Calculated properties

r2SCAN+U gives sodium iron trifluoride (NaFeF$_{3}$) (Cmcm) a vib. entropy (50 K) of 8.0 J/(mol K), a vib. entropy (100 K) of 33.5 J/(mol K), a vib. entropy (200 K) of 87.5 J/(mol K), a vib. entropy (298 K) of 129.5 J/(mol K), a vib. entropy (600 K) of 211.0 J/(mol K) and a vib. entropy (1000 K) of 273.0 J/(mol K).
r2SCAN+U predicts that AgNiFeF$_{6}$ (P$\bar{3}$1c) has a vib. entropy (50 K) of 27.0 J/(mol K), a vib. entropy (100 K) of 76.5 J/(mol K), a vib. entropy (200 K) of 167.4 J/(mol K), a vib. entropy (298 K) of 239.4 J/(mol K), a vib. entropy (600 K) of 383.4 J/(mol K) and a vib. entropy (1000 K) of 495.0 J/(mol K).
DFT-r2SCAN gives Lu$_{3}$(SeO$_{3}$)$_{4}$F (P6$_{3}$) a vib. entropy (50 K) of 46 J/(mol K), a vib. entropy (100 K) of 138 J/(mol K), a vib. entropy (200 K) of 312 J/(mol K), a vib. entropy (298 K) of 452 J/(mol K), a vib. entropy (600 K) of 752 J/(mol K) and a vib. entropy (1000 K) of 994 J/(mol K).
DFT-r2SCAN gives rocksalt silver bromide (AgBr) (Fm$\bar{3}$m) a vib. entropy (50 K) of 26.2 J/(mol K), a vib. entropy (100 K) of 54.0 J/(mol K), a vib. entropy (200 K) of 86.6 J/(mol K), a vib. entropy (298 K) of 106.2 J/(mol K), a vib. entropy (600 K) of 140.8 J/(mol K) and a vib. entropy (1000 K) of 166.2 J/(mol K). Experimentally, it has a standard entropy of 107 J/(mol K) (cubic, 298 K).
DFT-r2SCAN gives sodium orthothioborate (Na$_{3}$BS$_{3}$) (C2/c) a vib. entropy (50 K) of 25.9 J/(mol K), a vib. entropy (100 K) of 74.2 J/(mol K), a vib. entropy (200 K) of 154.7 J/(mol K), a vib. entropy (298 K) of 211.4 J/(mol K), a vib. entropy (600 K) of 323.4 J/(mol K) and a vib. entropy (1000 K) of 409.5 J/(mol K).
r2SCAN+rVV10 predicts that Sn2P2Se6 (P21/c) has a vib. entropy (50 K) of 74 J/(mol K), a vib. entropy (100 K) of 171 J/(mol K), a vib. entropy (200 K) of 305 J/(mol K), a vib. entropy (298 K) of 394 J/(mol K), a vib. entropy (600 K) of 561 J/(mol K) and a vib. entropy (1000 K) of 686 J/(mol K).
DFT-r2SCAN predicts that Sr$_{3}$IrO$_{6}$ (R$\bar{3}$) has a vib. entropy (50 K) of 19 J/(mol K), a vib. entropy (100 K) of 64 J/(mol K), a vib. entropy (200 K) of 156 J/(mol K), a vib. entropy (298 K) of 230 J/(mol K), a vib. entropy (600 K) of 385 J/(mol K) and a vib. entropy (1000 K) of 508 J/(mol K).
DFT-r2SCAN predicts that YScSi$_{2}$O$_{7}$ (C2) has a vib. entropy (50 K) of 8 J/(mol K), a vib. entropy (100 K) of 35 J/(mol K), a vib. entropy (200 K) of 106 J/(mol K), a vib. entropy (298 K) of 170 J/(mol K), a vib. entropy (600 K) of 321 J/(mol K) and a vib. entropy (1000 K) of 450 J/(mol K).
r2SCAN+U gives LiLa$_{2}$MoO$_{6}$ (P2$_{1}$/c) a vib. entropy (50 K) of 18 J/(mol K), a vib. entropy (100 K) of 60 J/(mol K), a vib. entropy (200 K) of 149 J/(mol K), a vib. entropy (298 K) of 222 J/(mol K), a vib. entropy (600 K) of 377 J/(mol K) and a vib. entropy (1000 K) of 500 J/(mol K).
r2SCAN+U gives Ba$_{4}$LaMn$_{3}$O$_{12}$ (R$\bar{3}$m) a vib. entropy (50 K) of 56 J/(mol K), a vib. entropy (100 K) of 164 J/(mol K), a vib. entropy (200 K) of 358 J/(mol K), a vib. entropy (298 K) of 510 J/(mol K), a vib. entropy (600 K) of 824 J/(mol K) and a vib. entropy (1000 K) of 1070 J/(mol K).
r2SCAN+rVV10 gives Cd$_{2}$Br$_{3}$F (C2/m) a vib. entropy (50 K) of 48.0 J/(mol K), a vib. entropy (100 K) of 109.8 J/(mol K), a vib. entropy (200 K) of 196.2 J/(mol K), a vib. entropy (298 K) of 252.6 J/(mol K), a vib. entropy (600 K) of 354.6 J/(mol K) and a vib. entropy (1000 K) of 430.8 J/(mol K).
r2SCAN+rVV10 predicts that K$_{6}$SnBr$_{8}$ (R$\bar{3}$) has a vib. entropy (50 K) of 146 J/(mol K), a vib. entropy (100 K) of 338 J/(mol K), a vib. entropy (200 K) of 576 J/(mol K), a vib. entropy (298 K) of 722 J/(mol K), a vib. entropy (600 K) of 981 J/(mol K) and a vib. entropy (1000 K) of 1172 J/(mol K).
DFT-r2SCAN predicts that germanium nitride (Ge$_{3}$N$_{4}$) (P31c) has a vib. entropy (50 K) of 3.5 J/(mol K), a vib. entropy (100 K) of 20.3 J/(mol K), a vib. entropy (200 K) of 64.4 J/(mol K), a vib. entropy (298 K) of 104.3 J/(mol K), a vib. entropy (600 K) of 198.8 J/(mol K) and a vib. entropy (1000 K) of 280.7 J/(mol K). When Ge3N4 (phase not stated) is measured, the standard entropy is 167 J/(mol K) (298 K).
DFT-r2SCAN gives Sr$_{3}$Al$_{3}$N$_{5}$ (P$\bar{1}$) a vib. entropy (50 K) of 15 J/(mol K), a vib. entropy (100 K) of 55 J/(mol K), a vib. entropy (200 K) of 138 J/(mol K), a vib. entropy (298 K) of 210 J/(mol K), a vib. entropy (600 K) of 372 J/(mol K) and a vib. entropy (1000 K) of 505 J/(mol K).
r2SCAN+rVV10 predicts that CsHoSiS$_{4}$ (P2$_{1}$2$_{1}$2$_{1}$) has a vib. entropy (50 K) of 34.3 J/(mol K), a vib. entropy (100 K) of 85.4 J/(mol K), a vib. entropy (200 K) of 166.6 J/(mol K), a vib. entropy (298 K) of 225.4 J/(mol K), a vib. entropy (600 K) of 338.8 J/(mol K) and a vib. entropy (1000 K) of 426.3 J/(mol K).
r2SCAN+rVV10 gives stibnite antimony sulfide (Sb2S3) (Pnma) a vib. entropy (50 K) of 26.5 J/(mol K), a vib. entropy (100 K) of 67.5 J/(mol K), a vib. entropy (200 K) of 132.5 J/(mol K), a vib. entropy (298 K) of 177.5 J/(mol K), a vib. entropy (600 K) of 261.5 J/(mol K) and a vib. entropy (1000 K) of 324.5 J/(mol K). Experimentally, it has a standard entropy of 182 J/(mol K) (298.15 K, evaluated compilation).
DFT-r2SCAN predicts that La$_{2}$SnO$_{5}$ (Pnma) has a vib. entropy (50 K) of 19.2 J/(mol K), a vib. entropy (100 K) of 56.8 J/(mol K), a vib. entropy (200 K) of 132.0 J/(mol K), a vib. entropy (298 K) of 192.8 J/(mol K), a vib. entropy (600 K) of 317.6 J/(mol K) and a vib. entropy (1000 K) of 416.0 J/(mol K).
DFT-r2SCAN gives Ga5As3S3 (Pmm2) a vib. entropy (50 K) of 38 J/(mol K), a vib. entropy (100 K) of 112 J/(mol K), a vib. entropy (200 K) of 244 J/(mol K), a vib. entropy (298 K) of 340 J/(mol K), a vib. entropy (600 K) of 522 J/(mol K) and a vib. entropy (1000 K) of 661 J/(mol K).
r2SCAN+rVV10 predicts that GdFe(CN)6·4H2O (Cmcm) has a vib. entropy (50 K) of 42 J/(mol K), a vib. entropy (100 K) of 130 J/(mol K), a vib. entropy (200 K) of 299 J/(mol K), a vib. entropy (298 K) of 439 J/(mol K), a vib. entropy (600 K) of 749 J/(mol K) and a vib. entropy (1000 K) of 1011 J/(mol K).
DFT-r2SCAN predicts that Ba$_{2}$GaTaO$_{6}$ (Fm$\bar{3}$m) has a vib. entropy (50 K) of 14 J/(mol K), a vib. entropy (100 K) of 57 J/(mol K), a vib. entropy (200 K) of 148 J/(mol K), a vib. entropy (298 K) of 223 J/(mol K), a vib. entropy (600 K) of 378 J/(mol K) and a vib. entropy (1000 K) of 500 J/(mol K).
r2SCAN+U predicts that Ca3FeRhO6 (R-3c) has a vib. entropy (50 K) of 8 J/(mol K), a vib. entropy (100 K) of 45 J/(mol K), a vib. entropy (200 K) of 140 J/(mol K), a vib. entropy (298 K) of 220 J/(mol K), a vib. entropy (600 K) of 389 J/(mol K) and a vib. entropy (1000 K) of 525 J/(mol K).
DFT-r2SCAN gives antifluorite dimagnesium carbide (Mg2C) a vib. entropy (50 K) of 1.5 J/(mol K), a vib. entropy (100 K) of 9.0 J/(mol K), a vib. entropy (200 K) of 31.2 J/(mol K), a vib. entropy (298 K) of 52.2 J/(mol K), a vib. entropy (600 K) of 98.1 J/(mol K) and a vib. entropy (1000 K) of 135.0 J/(mol K).
r2SCAN+rVV10 predicts that KSmS$_{2}$ (R$\bar{3}$m) has a vib. entropy (50 K) of 13.2 J/(mol K), a vib. entropy (100 K) of 44.4 J/(mol K), a vib. entropy (200 K) of 97.2 J/(mol K), a vib. entropy (298 K) of 133.6 J/(mol K), a vib. entropy (600 K) of 200.8 J/(mol K) and a vib. entropy (1000 K) of 251.6 J/(mol K).
DFT-r2SCAN gives Ba$_{7}$Ir(BO$_{3}$)$_{6}$ (R$\bar{3}$) a vib. entropy (50 K) of 80 J/(mol K), a vib. entropy (100 K) of 227 J/(mol K), a vib. entropy (200 K) of 490 J/(mol K), a vib. entropy (298 K) of 691 J/(mol K), a vib. entropy (600 K) of 1130 J/(mol K) and a vib. entropy (1000 K) of 1504 J/(mol K).
DFT-r2SCAN predicts that BaP$_{8}$ (P$\bar{1}$) has a vib. entropy (50 K) of 22.5 J/(mol K), a vib. entropy (100 K) of 71.1 J/(mol K), a vib. entropy (200 K) of 162.0 J/(mol K), a vib. entropy (298 K) of 234.0 J/(mol K), a vib. entropy (600 K) of 377.1 J/(mol K) and a vib. entropy (1000 K) of 488.7 J/(mol K).
r2SCAN+U gives SrMnO4 (P21/c) a vib. entropy (50 K) of 13.8 J/(mol K), a vib. entropy (100 K) of 45.0 J/(mol K), a vib. entropy (200 K) of 100.2 J/(mol K), a vib. entropy (298 K) of 142.2 J/(mol K), a vib. entropy (600 K) of 230.4 J/(mol K) and a vib. entropy (1000 K) of 302.4 J/(mol K).
r2SCAN+U predicts that BaMnO$_{2}$Br (Cmcm) has a vib. entropy (50 K) of 22.0 J/(mol K), a vib. entropy (100 K) of 58.0 J/(mol K), a vib. entropy (200 K) of 112.5 J/(mol K), a vib. entropy (298 K) of 152.0 J/(mol K), a vib. entropy (600 K) of 231.0 J/(mol K) and a vib. entropy (1000 K) of 292.5 J/(mol K).
DFT-r2SCAN gives Cu3VTe2S2 (Cmm2) a vib. entropy (50 K) of 32.8 J/(mol K), a vib. entropy (100 K) of 92.8 J/(mol K), a vib. entropy (200 K) of 192.8 J/(mol K), a vib. entropy (298 K) of 263.2 J/(mol K), a vib. entropy (600 K) of 396.0 J/(mol K) and a vib. entropy (1000 K) of 496.8 J/(mol K).
r2SCAN+rVV10 predicts that CsRbSnTeS$_{2}$ (C2/m) has a vib. entropy (50 K) of 66.0 J/(mol K), a vib. entropy (100 K) of 133.8 J/(mol K), a vib. entropy (200 K) of 221.4 J/(mol K), a vib. entropy (298 K) of 277.2 J/(mol K), a vib. entropy (600 K) of 379.2 J/(mol K) and a vib. entropy (1000 K) of 455.4 J/(mol K).
DFT-r2SCAN predicts that Ag$_{6}$PdF$_{12}$ (R$\bar{3}$) has a vib. entropy (50 K) of 97 J/(mol K), a vib. entropy (100 K) of 247 J/(mol K), a vib. entropy (200 K) of 484 J/(mol K), a vib. entropy (298 K) of 648 J/(mol K), a vib. entropy (600 K) of 963 J/(mol K) and a vib. entropy (1000 K) of 1201 J/(mol K).
DFT-r2SCAN gives Mn$_{5}$SiB$_{2}$ (I4/mcm) a vib. entropy (50 K) of 4.0 J/(mol K), a vib. entropy (100 K) of 26.4 J/(mol K), a vib. entropy (200 K) of 91.2 J/(mol K), a vib. entropy (298 K) of 148.8 J/(mol K), a vib. entropy (600 K) of 271.2 J/(mol K) and a vib. entropy (1000 K) of 369.6 J/(mol K).
DFT-r2SCAN predicts that Sr$_{5}$Ga$_{2}$N$_{4}$ (Cmce) has a vib. entropy (50 K) of 36 J/(mol K), a vib. entropy (100 K) of 113 J/(mol K), a vib. entropy (200 K) of 240 J/(mol K), a vib. entropy (298 K) of 332 J/(mol K), a vib. entropy (600 K) of 513 J/(mol K) and a vib. entropy (1000 K) of 650 J/(mol K).